DFT results

Formula	Space group	System	Method	Remark	Result	experiment
LiAcAgGe$_2$	I$\bar{4}$m2, #119	-	DFT (r2SCAN)	-	zz component of the Ag electric-field-gradient tensor in its principal axis system -2.87 ×10²¹ V/m²; η$_Q$(Ag) 0.00; zz component of the Ge electric-field-gradient tensor in its principal axis system 7.22 ×10²¹ V/m²; η$_Q$(Ge) 0.96; magnitude of the Ge quadrupole coupling constant 34.2 MHz; highest Ge NQR frequency 5.26 MHz	-
KTaO$_3$ (potassium tantalum oxide)	Cmmm, #65	-	hybrid DFT (HSE06)	-	bulk modulus 150 GPa	KTaO3 (Pm-3m): bulk modulus 230 GPa
Li$_4$NiRhO$_6$	C2, #5	-	r2SCAN+U	-	net magnetization 0.12 T; spin polarisation at the Fermi level -100 %	-
Ce$_4$OS$_4$Cl$_2$	Cmc2$_1$, #36	-	DFT (r2SCAN)	-	magnitude of the Cl quadrupole coupling constant 4.74 MHz; highest Cl NQR frequency 2.40 MHz	-
Sc6Al2ON	Fm-3m	-	DFT (r2SCAN)	-	plasma frequency ω$_p$ 3.28 eV; rms electron group velocity at E$_F$ 3.56 ×10⁵ m/s; ρλ 16.8 ×10⁻¹⁶ Ω m²	-
rock-salt strontium telluride(100)	Fm$\bar{3}$m, #225	-	r2SCAN+rVV10	-	surface EA (semi-local DFT) 2.65 eV; surface ionization potential (semilocal DFT) 4.73 eV	SrTe (Fm-3m): surface electron affinity 2.4 eV (temperature dependence of conductivity and thermionic emission)
hexagonal rubidium magnesium fluoride	P6$_3$/mmc, #194	$\mathrm{V_{F}}$ defect, 6h position, fractional coordinates 0.52, 0.04, 0.25	r2SCAN with HSE06 band edges	further charges may be stable	ZPL energy for hole capture by the 0 charge state 7.20 eV; E$_{rel}$ (h⁺ capture at q = 0) 1.65 eV; mean phonon energy E$_{ph}$ for capture of a hole by the 0 charge state 48 meV; Huang–Rhys factor (lower bound) for hole capture in the 0 charge state 34.2; classical barrier ΔE$_b$ for non-radiative hole capture in the 0 charge state 4.68 eV; vertical emission energy for radiative hole capture by the 0 state 5.55 eV	-
Cr$_3$FeNiSiC	F$\bar{4}$3m, #216	double counting: fixed, bands: r2scan, kelvin: 600	r2SCAN+DMFT at 600 K with a fixed double counting, paramagnetic	-	band gap of the paramagnetic state from DMFT 0.0 eV; largest long-lived local moment of the paramagnet along a single axis from dynamical mean-field theory 0.67 μB; largest unscreened (instantaneous) local moment along one axis within DMFT 2.09 μB	-
Ti$_4$CN$_3$(01$\bar{1}$8)	R$\bar{3}$m, #166	-	DFT (r2SCAN)	-	vacuum work function 3.0 eV	-
RhCuB	Fdd2, #43	-	DFT (r2SCAN)	-	σ$_{abs}$/V for a small spherical nanoparticle in water at λ = 400–700 nm 14 μm²/μm³; σ$_{abs}$/V for a small spherical nanoparticle in water at λ = 700–1350 nm 5.6 μm²/μm³	-
La$_5$Bi$_2$O$_{12}$	C2/m, #12	-	DFT (r2SCAN)	-	elastic shear modulus 47 GPa; Young's modulus 124 GPa	-
cubic scandium(III) oxide	-	mobile electrons	HSE06 + spin-orbit coupling	-	900 K Seebeck coefficient when doped to 1e+18 carriers per cubic centimeter -646 uV/K; 900 K Seebeck coefficient when doped to 1e+19 carriers per cubic centimeter -448 uV/K; 900 K Seebeck coefficient when doped to 1e+20 carriers per cubic centimeter -254 uV/K; 900 K Seebeck coefficient when doped to 1e+21 carriers per cubic centimeter -90 uV/K	-
SbO(AsO$_4$)	C2/c, #15	600 K	DFT (r2SCAN)	-	phonon frequency below which 50% of the heat is carried for a grain size of 100 nm 75 1/cm; phonon frequency below which 90% of the heat is carried for a grain size of 100 nm 240 1/cm	-
Sc$_2$NiAuC	P4/mmm, #123	-	DFT (r2SCAN)	metallic, and in good metals electrons carry most of the heat	B/G 2.13; compressional wave velocity 5.41 km/s; transverse speed of sound 2.91 km/s; Debye-averaged speed of sound 3.25 km/s; Debye temperature (Θ$_D$) 390 K; amorphous limit of the lattice thermal conductivity 1.0 W m-1 K-1	-
Cs$_3$PdBr$_5$	P4/mbm, #127	-	r2SCAN+rVV10	-	in-plane (ab) electron effective mass 46 m₀; effective electron mass in the c direction 3.7 m₀	-
Sr$_2$FeF$_6$	P2$_1$/c, #14	-	r2SCAN+U	-	number of electrons in occupied 3d states per Fe atom 6.2; VBM-referenced center of mass of the occupied Fe 3d partial DOS -3.28 eV; number of electrons in occupied 2p states per F atom 5.8; VBM-referenced center of mass of the occupied F 2p partial DOS -4.75 eV	-
Y$_3$Ir$_2$Pd	Cmmm, #65	-	DFT (r2SCAN)	-	real part of the dielectric function at 633 nm -6.8; optical dielectric constant (imaginary part, 633 nm) 11	-
Cu$_2$SnSiO$_6$	Pmm2, #25	-	HISS	not the ground state	softest optical mode frequency at q = 0 (negative if unstable) 28.04 1/cm	-
Cs$_2$KZnF$_6$	Fm$\bar{3}$m, #225	-	DFT (r2SCAN)	-	unscreened free-electron (Drude) plasma energy 0.89 eV; first (lowest) plasmon energy 0.62 eV; width of the transparent region above the plasmon frequency 0.39 eV; solar absorptance of an opaque sample 90 %; visible light transmittance of a 10 nm film 91 %; average interband ε₂ between 800 and 2500 nm 0.60	-
cubic yttrium(III) oxide	Ia$\bar{3}$, #206	$\mathrm{Al_{Y}}$-$\mathrm{Si_{Y}}$	DFT (r2SCAN)	-	(+2/+1) level relative to the valence band maximum 0.32 eV; (+1/-1) level relative to the valence band maximum 4.06 eV	-
Y$_2$ReAl$_3$	P6$_3$/mmc, #194	-	DFT (r2SCAN)	-	elastic shear modulus 68 GPa; Young's modulus 168 GPa	-
C	Fd-3m	As on C's site next to interstitial H	hybrid DFT (HSE06)	As_C–H_i(+2) is lower with its parts further apart	binding energy E$_b$ (energy cost of separating the pair) for $\mathrm{As_{C}}^{+1}$ + $\mathrm{H_{i}}^{+1}$ ⇌ ($\mathrm{As_{C}}$–$\mathrm{H_{i}}$)$^{+2}$ -1.16 eV	-
Sr4Si3O10	I4/mmm	-	hybrid DFT (HSE06)	-	theoretical direct gap E$_g$,dir 5.924 eV	-
ZrRh4Si2	Pnma	-	DFT (r2SCAN)	-	number of electrons in occupied 4d states per Zr atom 2.9; E$_F$-referenced center of mass of the occupied Zr 4d partial DOS -3.14 eV; number of electrons in occupied 4d states per Rh atom 8.4; E$_F$-referenced center of mass of the occupied Rh 4d partial DOS -3.22 eV; number of electrons in occupied 3p states per Si atom 2.7; E$_F$-referenced center of mass of the occupied Si 3p partial DOS -4.69 eV	-